{"formula": "CrAuS2 (R3m, hexagonal axes, 12 atoms per cell, diffraction)", "source": "experimental", "unit cell volume [Å³]": 225}
{"formula": "NbSi2 (P6422, Z = 3, diffraction)", "source": "experimental", "unit cell volume [Å³]": 131}
{"formula": "Ti2N (δ, I41/amd, Z = 4)", "source": "experimental", "unit cell volume [Å³]": 151}
{"formula": "Cr2S3O12 (R-3, hexagonal axes, 102 atoms per cell, diffraction)", "source": "experimental", "unit cell volume [Å³]": 1250}
{"formula": "Mg2Pb (antifluorite, Fm-3m, Z = 4, 298 K)", "source": "experimental", "unit cell volume [Å³]": 320}
{"formula": "Na5GeAs3 (P21/c, 36 atoms per cell, diffraction)", "source": "experimental", "unit cell volume [Å³]": 847}
{"formula": "MnO (fcc lattice, Fm-3m, Z = 4)", "source": "experimental", "unit cell volume [Å³]": 88}
{"formula": "Rb3NaBe2F8 (P-3m1, 14 atoms per cell, diffraction)", "source": "experimental", "unit cell volume [Å³]": 220}